PtZn4 (space group I4/m) | r2SCAN | incompressibility: 135 GPa
amorphous Si73Ca27 oxide | r2SCAN+rVV10 (remark: a learned potential made the glass; this method failed its lab check; its conductivities tend to be low) | Allen-Feldman thermal conductivity at 600 K: 1.00 W m⁻¹ K⁻¹
Pt<sub>2</sub>Si/3C-SiC(100) interface | r2SCAN with HSE06 band edges (remark: this method failed its lab check) | electron injection barrier: 0.45 eV | hole injection barrier: 1.77 eV [measured: Pt2Si on SiC (α): Schottky barrier for electrons = 1.26 eV (n-type, polycrystalline silicide contact)]
D023 HfAl3 (space group I4/mmm) | PBE+D3 | lattice parameter a: 3.954 Å | unit cell dimension c: 16.983 Å [measured: a = 3.988, c = 17.157 Å (diffraction)]
AgIn3P2Se2 (space group P-4m2) | r2SCAN+rVV10 | in-plane (ab) hole effective mass: 0.58 m_0 | m<sub>h</sub>* along c: 1.2 m_0
AgLa<sub>2</sub>P<sub>2</sub>O (space group C2/m), missing oxygen atom | r2SCAN with HSE06 band edges (remark: further charges may be stable) | unpaired-spin count for q = +1: 1
Au<sub>6</sub>MgSc (space group C2/m) | r2SCAN | scandium 3d density of states at the Fermi energy per eV per scandium atom: 0.89 | gold 5d density of states at the Fermi energy per eV per gold atom: 0.082
SnH<sub>2</sub>F<sub>2</sub> (space group P2<sub>1</sub>) | r2SCAN+rVV10 | ΔE<sub>hull</sub>: 22 meV per atom | cohesive energy of the solid: 3.43 eV atom⁻¹ | ρ<sub>calc</sub>: 3.71 g/cm³ | formation energy with SOC: -1.441 eV atom⁻¹
Na2CeYF8 (space group I-4m2) | r2SCAN+U | average Bader volume of Na: 8.2 Å^3 | average Bader volume of Ce: 17.0 Å^3 | average Bader volume of Y: 12.0 Å^3 | average Bader volume of F: 15.1 Å^3
GaLa<sub>3</sub>N (space group Imma) | r2SCAN+rVV10 | calculated bandgap energy: 0.00 eV
ZnCaSi (space group P6<sub>3</sub>/mmc), (0001) plane strained biaxially by -2.25% | PET-OMAD-S (machine-learned potential) | E<sub>strained</sub> − E<sub>unstrained</sub>: 9.552 meV per atom | average of the two in-plane principal stresses (tension taken as positive): -3.359 GPa
Ru2Rh4Pd (space group R-3m) | r2SCAN | plasma energy: 7.69 eV | RMS Fermi velocity: 5.58 ×10⁵ m/s | electrical resistivity times electron MFP: 4.88 ×10⁻¹⁶ Ω m² | lowest Drude plasma frequency: 6.00 eV | ħω_p (max): 8.41 eV | ρ × λ (best axis): 4.05 ×10⁻¹⁶ Ω m²
Ca<sub>4</sub>SrO<sub>5</sub> (space group C2/m), (001) plane strained biaxially by +0.8% | PBEsol | calculated direct gap E<sub>g</sub>,dir: 3.722 eV
ZnAl (space group P4/mmm), (110) surface, 9.9 Å film | r2SCAN | average distance from each atom to its closest neighbor: 2.777 Å | slab thickness d between the centres of the outermost atoms: 8.038 Å | shortest interatomic distance: 2.771 Å
GaCu<sub>4</sub>Ge (space group Imma) | r2SCAN | main component V<sub>zz</sub> of the EFG tensor at Ga: -4.37 ×10²¹ V/m² | EFG asymmetry parameter η at the Ga site: 0.80 | unsigned quadrupole coupling constant (QCC) of Ga: 18.1 MHz | max. NQR freq. (Ga): 9.94 MHz | main component V<sub>zz</sub> of the EFG tensor at Ge: 10.8 ×10²¹ V/m² | EFG asymmetry parameter η at the Ge site: 0.82
amorphous strontium-titanium-oxygen (20 at.% Sr, 20 at.% Ti and 60 at.% O), hydrogen on the oxygen site, site average | HSE06 (remark: this method failed its lab check; a learned potential made the glass; only 1 of 6 sites gave a value) | effective correlation energy U for charge state 0: 0.46 eV
Fm-3m CaO(100) on R-3m RbLuO2(10-11), fit 2 | r2SCAN+rVV10 with HSE06 band edges | VBM of CaO relative to RbLuO<sub>2</sub>: 1.17 eV | CBM of CaO relative to RbLuO<sub>2</sub>: 1.31 eV
InAu (space group Cmcm) | r2SCAN | spectral reflectance R(λ) at 450 nm: 80 % | spectral reflectance R(λ) at 550 nm: 79 % | spectral reflectance R(λ) at 633 nm: 77 % | spectral reflectance R(λ) at 650 nm: 77 %
MnC6O6N2H6S2F6 (space group P-1) | HSE06 | ion-clamped dielectric constant: 2.22 | RI: 1.49 | double refraction: 0.106 | reflectance in the transparent region below the gap: 0.039 | electronic part of the polarisability (α<sub>el</sub>): 23.3 Å³ per formula unit
cubic Cs(110)/cubic YZn(110) stack | r2SCAN+rVV10 | interface separation energy: 0.68 J/m^2 | minimum atom–atom distance between film and substrate: 3.63 Å | contact potential: -1.54 eV
ZrNiAl (space group P-62m) | r2SCAN | spectral reflectance R(λ) at 450 nm: 55 % | spectral reflectance R(λ) at 550 nm: 58 % | spectral reflectance R(λ) at 633 nm: 59 % | spectral reflectance R(λ) at 650 nm: 61 %
Be<sub>12</sub>Cr (space group I4/mmm) | r2SCAN | ρλ figure of merit along the worst transport axis: 20.1 ×10⁻¹⁶ Ω m² | degree of transport spin polarisation: -41 %
Sc<sub>6</sub>Si<sub>2</sub>BiSe<sub>3</sub> (space group C2/m) | r2SCAN | incompressibility: 76 GPa
MoNi<sub>4</sub>/Ge(110) interface | r2SCAN | interface energy per unit area: 0.52 J/m^2
Au<sub>5</sub>Co<sub>2</sub>Si (space group Pbam) | r2SCAN | V/N: 15.9 Å3/atom
Zn<sub>3</sub>Cu<sub>2</sub>Ni<sub>2</sub> (space group Cmmm) | r2SCAN | Im ε<sub>inter</sub> at ħω = 3 eV: 9.3 | Im ε<sub>inter</sub> at ħω = 5 eV: 8.2
Fe2Rh3Ir5 (space group C2/m) | r2SCAN | 3d orbital population per Fe atom (occupied states): 6.5 | barycentre of the filled part of the Fe 3d band referenced to the Fermi energy: -3.58 eV | 4d orbital population per Rh atom (occupied states): 8.2 | barycentre of the filled part of the Rh 4d band referenced to the Fermi energy: -3.19 eV | 5d orbital population per Ir atom (occupied states): 7.9 | barycentre of the filled part of the Ir 5d band referenced to the Fermi energy: -3.64 eV
MnPS<sub>3</sub> (manganese phosphorus trisulfide) (space group C2/m) | r2SCAN+rVV10 | shear modulus: 19.3 GPa | Young's modulus (Y): 48.3 GPa | Poisson's ratio σ: 0.25 | ρ<sub>calc</sub>: 2.96 g/cm³ | hydrostatic bulk modulus: 26.4 GPa | Ranganathan–Ostoja-Starzewski anisotropy index: 4.2
ScRh2Sb2 (space group Pmmn) | r2SCAN | real dielectric function ε<sub>1</sub>(633 nm): 1.3 | absorptive part ε<sub>2</sub> of the complex permittivity for 633 nm light: 19
K3Be2PaO6 (space group P-3m1) | r2SCAN | in-plane (ab) hole effective mass: 2.1 m_0
OsFeY (space group P4<sub>1</sub>22) | r2SCAN | magnetisation μ_0M computed with the r²SCAN functional: 0.56 T | self-consistent r2SCAN anisotropy field: -8.9 T | upper bound on the magnetic energy product calculated self-consistently with r²SCAN: 0 kJ/m³ | self-consistent r2SCAN magnetic hardness parameter: 0.00
rocksalt indium nitride (space group Fm-3m) | r2SCAN | root-mean-square displacement of In along one axis at 0 K: 0.032 Å | root-mean-square displacement of N along one axis at 0 K: 0.057 Å